Calculated properties

| Compound | Space group | System | Method | Result | experimental value |
|---|---|---|---|---|---|
| Ba6SnGeO2 | Fm-3m | - | r²SCAN | volume 32 Å³ per atom | - |
| Ti–ZnSe(110) interface | - | - | r²SCAN | interface energy -0.32 J/m² | - |
| TiNaCsO3 | Cmcm, #63 | free holes | HSE06 with spin–orbit coupling | highest power factor over relaxation time (300 K) 22 ×10¹⁰ W/(m K² s); highest power factor over relaxation time (600 K) 37 ×10¹⁰ W/(m K² s); highest power factor over relaxation time (900 K) 50 ×10¹⁰ W/(m K² s) | - |
| IrIn2BiO8 | Cmmm, #65 | - | r²SCAN | hole mass (along b) 4.3 m_e; hole mass (along a) 4.6 m_e | - |
| InTe-II | - | +2.4% biaxial strain in the (111) plane, other dimensions held | WC | calculated band gap 0.0 eV | unstrained InTe (tetragonal TlSe-type, I4/mcm): band gap 0.4 eV (77 K, scanning tunnelling spectroscopy) |
| AgGa(SeO4)2 | C2/m | at 300 K | r²SCAN | lattice thermal conductivity 1.2 W/(m K); isotopically pure lattice thermal conductivity 1.2 W/(m K); lattice thermal conductivity in 100 nm grains 1.2 W/(m K); lattice thermal diffusivity 0.54 mm²/s; isochoric heat capacity 2.31 MJ/(m³ K) | - |
| Pb3GeO5 | P2_1, #4 | As_Ge, in the growth that favours it most | r2SCAN with HSE06 band edges | formation energy with Fermi level at valence band top (charge +1) -1.88 eV; formation energy with Fermi level at valence band top (charge -1) 3.03 eV | - |
| Sr2Rh3Pt | R-3m | - | r²SCAN | interband ε2 (3 eV) 9.2; interband ε2 (5 eV) 6.0 | - |
| Y2Mg3Ag2 | C2/m | - | r²SCAN | formation energy -0.2 eV per atom | - |
| RuRh5 | P4/mmm, #123 | - | PET-OMAD-S (machine-learned potential) | formation energy 0.0 eV per atom | - |
| HfO2 | Pca2_1, #29 | Cr_Hf | r2SCAN with HSE06 band edges | transition level above valence band (-1/-2) 4.43 eV; transition level below conduction band (-1/-2) 1.65 eV; transition level above valence band (-2/-4) 5.81 eV; transition level below conduction band (-2/-4) 0.27 eV | - |
| double perovskite RhZnLa2O6 | - | - | r2SCAN shifted to the HSE06 gap | refractive index at 589 nm (along b) 0.64; refractive index at 589 nm (at 61° from c) 1.38; refractive index at 589 nm (at 26° from a) 1.71 | - |